compound; space group; system; functional; remark; result; expt.
C₃Se₈; P1̄; -; HSE06+D3; -; electron effective mass m* 1.95 m_e; -
BN; F4̄3m; point defect Si_B; DFT-r2SCAN; -; (1+/1-) defect level above the top of the valence band 5.10 eV; -
La₂SbTe; R3̄m; -; r²SCAN+rVV10; -; "CIELAB lightness 62; a* -2; b* value -3; CIELAB chroma C* 3"; -
Mn₅Cd₃O₈; I4̄3m; -; r²SCAN+U; -; E_f -1.68 eV per atom; -
Co₃Sr₄C₅; P1̄; -; DFT-r2SCAN; -; maximum integrated spin magnetization within an atomic sphere 1.58 Bohr magnetons; -
Ta2GaC; P63/mmc; at 15 GPa; HSEsol; -; calculated band gap 0.00 eV; -
In0.25Ga0.75P/GaAs0.375P0.625 on GaAs(001); -; -; HSE06 + spin-orbit coupling; -; "conduction band discontinuity ΔEc (positive if higher in GaAs₀.₃₇₅P₀.₆₂₅) -0.036 eV; valence band discontinuity ΔEv (positive if higher in In₀.₂₅Ga₀.₇₅P) -0.201 eV; calculated energy gap of In₀.₂₅Ga₀.₇₅P 1.919 eV; calculated energy gap of GaAs₀.₃₇₅P₀.₆₂₅ 1.682 eV"; -
MgAgKS₂; P2/c; -; r²SCAN+rVV10; -; "principal component of the electric field gradient at the magnesium site 1.22 ×10²¹ V/m²; Mg-site field-gradient asymmetry parameter 0.03; Mg quadrupolar coupling magnitude 5.87 MHz; highest-frequency Mg NQR line 1.76 MHz; principal component of the electric field gradient at the sulfur site 5.21 ×10²¹ V/m²; S-site field-gradient asymmetry parameter 0.34"; -
Ge₃Te₂Se; C2/m; negative charge carriers (e⁻); r²SCAN + spin-orbit coupling; The undoped crystal's own electrons and holes change the coefficient by 10 μV/K or more up to 10¹⁸ per cm³ at 300 K, up to 10¹⁹ at 600 K and up to 10²⁰ at 900 K, and the second set's often at heavier doping and lower temperature too. Those values, of which some even have their sign reversed, hang on the gap, and on giving electrons and holes the same relaxation time. r2SCAN usually makes a gap too narrow. HSE06 gives these bands a gap of 0.31 eV; "thermoelectric power (TEP) at 300 K with doping of 1e+18 per cubic centimetre -205 uV/K; thermoelectric power (TEP) at 300 K with doping of 1e+19 per cubic centimetre -222 uV/K; thermoelectric power (TEP) at 300 K with doping of 1e+20 per cubic centimetre -134 uV/K; thermoelectric power (TEP) at 300 K with doping of 1e+21 per cubic centimetre -62 uV/K"; -
Sn₂CaAs₂; R3̄m; -; r²SCAN+rVV10; -; "CIELAB lightness 74; a* 1; b* value -7; CIELAB chroma C* 7"; -
orthorhombic Sb₂S₃; -; mobile holes (h⁺); PBEsol on HSE06 bands + spin-orbit coupling; -; "conductivity effective mass along a at 300 K 1.3 m_e; m*_cond ∥ b at T = 300 K 0.52 m_e; conductivity effective mass along the c axis at 300 K 0.80 m_e"; -
PdIr₂Mg₂Sc₅; P4/mbm; -; DFT-r2SCAN; -; "optical reflectivity R at 450 nm 45 %; optical reflectivity R at 550 nm 51 %; optical reflectivity R at 633 nm 57 %; optical reflectivity R at 650 nm 58 %"; -
CuFeSr₂O₄; C2/m; at 3 GPa; PBE0; -; "calculated direct band gap 3.374 eV; maximum site-projected spin moment 2.634 Bohr magnetons"; -
Ni₄NaO₈; C2/m; -; DFT-r2SCAN; -; "lowest intraband plasma frequency over all polarization directions 0.94 eV; largest principal plasma frequency 1.68 eV; ωp,a 1.42 eV; plasma frequency for light polarized along b 1.68 eV; ωp (E ∥ c) 0.98 eV; rms electron velocity at the Fermi level 1.38 10⁵ m/s"; -
Ga-terminated Ti₂GaC(0001)–W(110) interface; -; -; r²SCAN+rVV10; -; "work of separation W_sep 4.72 J/m2; min(W_sep, 2γ_metal) 4.72 J/m2; wetting angle θ 78 °; vertical distance across the interface 2.12 Å"; -
ThNi2P2; P4/nmm; -; PBEsol+DMFT at 600 K with a fixed double counting; -; magnetic-ion character at the poorer band edge in DMFT, set to 0 if gapless or if a wide band determines the gap 0.00 %; -
GaAgLa₆; I4/mmm; -; DFT-r2SCAN; -; "ħω_p 2.74 eV; vF,rms 3.40 ×10⁵ m/s; bulk resistivity × electron mean free path 24.2 ×10⁻¹⁶ Ω m²; ħω_p,min 1.20 eV; maximum plasma energy ħω_p 3.25 eV; resistivity × MFP along the best axis 17.6 ×10⁻¹⁶ Ω m²"; -
Pt₆PdNi₈; C2/m; -; DFT-r2SCAN; -; "saturation magnetization 0.57 T; spin polarization at the Fermi level -63 %"; -
YCsTe₃O₈; R3̄; -; DFT-PBEsol; -; "lattice constant a 7.309 Å; cell length c 28.855 Å"; a = 7.377, c = 28.933 Å (298 K, diffraction)
Cu₁₃O₇; P1̄; -; r²SCAN+U; -; bulk modulus 101 GPa; -
MgAu(100) (Pm3̄m) on a TiC(100) (Fm3̄m) substrate; -; -; r²SCAN+rVV10; -; "work of separation W_sep 1.78 J/m2; smallest cross-interface atomic separation 2.17 Å; V_CPD 0.290 eV"; -
Sc₄InC₂Bi; P6̄m2; -; DFT-r2SCAN; -; bulk modulus 94 GPa; -
CrMgF₅; P2₁2₁2₁; -; r²SCAN+U; -; "E_VBM − E_VBM(opposite spin) 1.97 eV; spin splitting between the conduction band edges 1.20 eV"; -
MgSr₂BaSe₄; Cmcm; -; r²SCAN+rVV10; -; E_f -2.12 eV per atom; -
CdMgS (Cd fraction 0.9375)/ZnMgSe (Zn fraction 0.5), pseudomorphic on ZnS₀.₄₃₇₅Te₀.₅₆₂₅(001); -; -; HSE06 + spin-orbit coupling; -; "conduction band discontinuity ΔEc (positive if higher in Zn₀.₅Mg₀.₅Se) 0.905 eV; valence band discontinuity ΔEv (positive if higher in Cd₀.₉₃₇₅Mg₀.₀₆₂₅S) -0.253 eV; calculated energy gap of Cd₀.₉₃₇₅Mg₀.₀₆₂₅S 2.21 eV; calculated energy gap of Zn₀.₅Mg₀.₅Se 2.86 eV"; -
BaTiF5; C2/c; -; r²SCAN+U; -; "average net Bader charge per Ba atom 1.76 e; average net Bader charge per Ti atom 2.21 e; average net Bader charge per F atom -0.79 e"; -
TeO₂; C2/c; point defect Nb_Te; DFT-HSE06; -; "(1+/1-) defect level above the top of the valence band 2.03 eV; (1+/1-) defect level below the bottom of the conduction band 1.74 eV; (1-/3-) defect level above the top of the valence band 3.51 eV; (1-/3-) defect level below the bottom of the conduction band 0.26 eV"; -
Cu₂CaBa₂Tl₂O₈; I4/mmm; -; r²SCAN+D4; -; E_f -1.74 eV per atom; -
La8Ga2Al; C2/m; -; DFT-r2SCAN; -; ρλ figure of merit along the worst transport axis 44.5 ×10⁻¹⁶ Ω m²; -
InLiCsBr₃; P2₁/m; -; r²SCAN+rVV10; -; "hole mass along the b-axis 5.0 m_e; mh* at 5° from [101] 8.5 m_e; mh* at 5° from [101̄] 48 m_e"; -
Heusler Rh2CuSn; Fm-3m; -; DFT-r2SCAN; -; "1D u_rms(Rh) at 298 K 0.071 Å; 1D u_rms(Cu) at 298 K 0.076 Å; 1D u_rms(Sn) at 298 K 0.068 Å"; -
GaScBa₂Se₅; Cmc2₁; -; DFT-HSE06; -; "calculated Eg^dir 2.06 eV; calculated SOC-corrected band gap 1.94 eV; calculated direct gap Eg,dir with spin-orbit coupling included 1.94 eV"; -